Calculated properties

Within r²SCAN+D3(BJ), C<sub>6</sub>N<sub>4</sub> (space group P2<sub>1</sub>/c, No. 14) (+1.6% biaxial strain in the (010) plane) is found to have a mean atomic volume of 15.1 Å³ per atom.

Within RPBE, the (114) face of MgRhSn<sub>4</sub> (space group I4/mcm, No. 140) is found to have a surface energy σ of 0.33 J/m².

Within HSE, the (010) face of BiMgVO<sub>5</sub> (space group P2<sub>1</sub>/c, No. 14) (O-terminated, with O beneath, from the bulk band edges) is found to have a conduction band minimum below the vacuum level of 4.28 eV.

Within r²SCAN, MgZnSnO4 (space group Imma) (at 300 K) is found to have a grain-interior phonon thermal conductivity parallel to a at 100 nm grain size of 8.8 W/mK, a single-grain lattice thermal conductivity κ<sub>l</sub> (b axis, 100 nm grain) of 11 W/mK and a c-axis κ<sub>ph</sub> within one 100 nm crystallite of 7.3 W/mK.

Within r²SCAN+rVV10, Pa-3 PdAs2(111) on P-3m1 SrZn2As2(0001) is found to have a minimum interfacial distance of 2.44 Å and an interface dipole barrier of 0.28 eV.

As measured, LaMnAsO (P4/nmm) has an electronic permittivity of 8 (tetragonal, ceramic, 294 K, spectroscopic ellipsometry). Within r²SCAN shifted to the HSE06 gap, ZrCuSiAs-type LaMnAsO is found to have a long-wavelength refractive index of 2.89, an ε<sub>∞</sub> of 8.38, a refractive index at 589 nm of 3.27, a Δn (long-wavelength limit) of 0.277, a birefringence Δn at 589 nm of 0.275 and a threshold energy for direct absorption of 1 per micrometer of 1.77 eV.

TlPbBr<sub>3</sub> (space group R3c, No. 161) was studied in r²SCAN+rVV10, where its formation energy relative to the convex hull equals 60 meV atom⁻¹, its cohesive energy per atom equals 2.95 eV/atom, its density equals 5.82 g/cc and its formation energy with SOC equals -0.881 eV/atom.

Within r²SCAN, TmZnGa (space group P6<sub>3</sub>/mmc, No. 194) is found to have a lightness in the CIE L*a*b* color space of 76, a color coordinate a* of 6, a b* value of 12 and a chroma in the CIE L*a*b* colour space of 13.

KTbHgBr<sub>6</sub> (space group P-31c, No. 163) was studied in r²SCAN+rVV10 (remark: 4f levels left out), where its theoretical band gap equals 2.74 eV.

Within r²SCAN+rVV10, CuC<sub>2</sub>O<sub>4</sub>·3H<sub>2</sub>O (space group Pcca, No. 54) is found to have an E<sub>f</sub> of -1.06 eV/atom.

Bi<sub>3</sub>AsTe<sub>6</sub> (space group R3m, No. 160) was studied in r²SCAN + spin-orbit coupling (remark: The undoped crystal's own electrons and holes change the coefficient by 10 μV/K or more up to 10¹⁹ per cm³ at 300 K, up to 10²⁰ at 600 K and up to 10²⁰ at 900 K, and the second set's often at heavier doping and lower temperature too. Those values, of which some even have their sign reversed, hang on the gap, and on giving electrons and holes the same relaxation time. r2SCAN usually makes a gap too narrow. HSE06 gives these bands a gap of 0.07 eV), where its relaxation-time-normalized electrical conductivity of the undoped crystal parallel to the a axis at 600 K equals 3.9 ×10¹⁸ per Ω m s, its relaxation-time-normalized electrical conductivity of the undoped crystal parallel to the a axis at 900 K equals 7.9 ×10¹⁸ per Ω m s and its ratio of c-axis electrical conductivity to relaxation time at 600 K without doping equals 1.0 ×10¹⁸ per Ω m s.

Within r²SCAN, Ir<sub>2</sub>CuZn<sub>3</sub> (space group Cmmm, No. 65) (on the lattice of Ir2AuZn3) (remark: without LO-TO splitting) is found to have an ω<sub>max</sub>(Γ) of 234 cm⁻¹.

Within HISS, the (110) face of Nb<sub>2</sub>Ru<sub>3</sub>In (space group P4/mmm, No. 123) (9.0 Å film) (remark: doubtful: it includes the strain energy of another functional's geometry) is found to have a surface energy σ of 1.97 J/m².

AuInZrTe<sub>3</sub> (space group Cmcm, No. 63) was studied in r²SCAN+rVV10, where its imaginary part of the dielectric constant due to interband transitions at 3 eV equals 15 and its imaginary part of the dielectric constant due to interband transitions at 5 eV equals 8.6.

Li<sub>6</sub>Zr<sub>2</sub>O<sub>7</sub> (space group C2/c, No. 15) was studied in HSE, where its magnetic moment equals 0.00 μB/atom.

Within r²SCAN, KPrP<sub>4</sub>O<sub>12</sub> (space group P2<sub>1</sub>, No. 4) (remark: 4f levels left out) is found to have a formation energy relative to the convex hull of 0.0 meV atom⁻¹ and a density of 3.28 g/cc.

Within r²SCAN, WCoSi (space group Pnma, No. 62) is found to have a mean local plus induced spin moment per Co atom of 0.28 μB.

Within HISS, Au4SnSb (space group P4mm) is found to have a mean atomic volume of 20.6 Å³ per atom.

Ge<sub>2</sub>Sn<sub>3</sub>ZnO<sub>6</sub> (space group P4mm, No. 99) (at 1 GPa) was studied in HSE, where its m<sub>e</sub>* equals 0.35 m0.

Within r²SCAN, w-BN (space group P6<sub>3</sub>mc, No. 186) (+2.4% uniaxial strain along [1-100]) is found to have an energy relative to the unstrained structure of 9.360 meV atom⁻¹ and a σ<sub>uniaxial</sub> (tensile > 0) of 21.44 GPa.

Nb<sub>2</sub>BC (space group Cmcm, No. 63) was studied in r²SCAN, where its Nb 4d partial density of states at the Fermi level per eV per Nb atom equals 0.55, its B 2p partial density of states at the Fermi level per eV per B atom equals 0.066 and its C 2p partial density of states at the Fermi level per eV per C atom equals 0.13.

In the lab, undoped AgBiOSe (P4/nmm) shows a band gap of 0.96 eV (powder, optical characterization). A neutral vacant Se site (Va<sub>Se</sub>) in AgBiOSe (space group P4/nmm, No. 129) (32-atom cell) was studied in HSE, where its theoretical width of the largest electronic gap close to E<sub>F</sub> equals 0.811 eV and its theoretical highest occupied to lowest unoccupied eigenvalue gap equals 0.811 eV.

Within r²SCAN, Mn<sub>4</sub>FeGa (space group C2/m, No. 12) is found to have a magnetic moment of 0.00 μB/atom.

Within LAK, NaCrSi2O6 (space group C2/c) is found to have a magnetic moment of 0.30 μB/atom.

Within r²SCAN+rVV10, W<sub>3</sub>Te<sub>2</sub>S<sub>4</sub> (space group P3m1, No. 156) is found to have a closest W–S contact distance of 2.43 Å and a closest W–Te contact distance of 2.69 Å.

Within r²SCAN+U, In<sub>2</sub>V<sub>2</sub>O<sub>7</sub> (space group C2/m, No. 12) (remark: the magnetic order is undecided) is found to have a largest site-resolved magnetic moment of 0.87 μB, a μ_0M_s of 0.16 T and a lowest energy among non-FM spin configurations, referenced to FM of -0.1 meV per magnetic atom.

Within HSE06+BSE, ZrCl<sub>4</sub> (space group I-42m, No. 121) is found to have a lowest direct exciton binding energy of 2.667 eV, an E<sub>X</sub> (lowest bright state) of 3.502 eV and a refractive index at 589 nm including excitonic effects of 1.803.

Within r²SCAN, Ag<sub>2</sub>BiV<sub>3</sub>S<sub>6</sub> (space group P-62m, No. 189) is found to have a shear modulus of 36.5 GPa, a tensile modulus of 92.5 GPa, a lateral contraction ratio ν of 0.27, a density of 5.84 g/cc, a bulk modulus of elasticity of 66.1 GPa and an A^U of 1.1.

La<sub>2</sub>YS<sub>3</sub> (space group I4/mmm, No. 139) was studied in r²SCAN, where its lightness in the CIE L*a*b* color space equals 72, its color coordinate a* equals 17, its b* value equals 36 and its chroma in the CIE L*a*b* colour space equals 39.

Ba<sub>2</sub>AlRuO<sub>6</sub> (space group Fm-3m, No. 225) was studied in r²SCAN, where its one-dimensional r.m.s. amplitude of vibration of barium atoms at 298 K equals 0.063 Å, its one-dimensional r.m.s. amplitude of vibration of aluminum atoms at 298 K equals 0.067 Å, its one-dimensional r.m.s. amplitude of vibration of ruthenium atoms at 298 K equals 0.048 Å and its one-dimensional r.m.s. amplitude of vibration of oxygen atoms at 298 K equals 0.072 Å.

Within r²SCAN, Sc<sub>5</sub>MgPd<sub>6</sub> (space group Immm, No. 71) is found to have an unscreened free-electron (Drude) plasma energy of 5.07 eV, a lowest bare plasma energy over all polarisations of 4.72 eV, a lowest plasmon energy ħω_pl of 10.53 eV, a −ε<sub>1</sub>/ε<sub>2</sub> at 633 nm of 0.93, a percentage of solar radiation absorbed by an opaque slab of 35 % and a daylight transmittance of a 10 nm film of 55 %.

Within r²SCAN+rVV10, BaSnS (space group P4/nmm) is found to have a mean atomic volume of 32.5 Å³ per atom.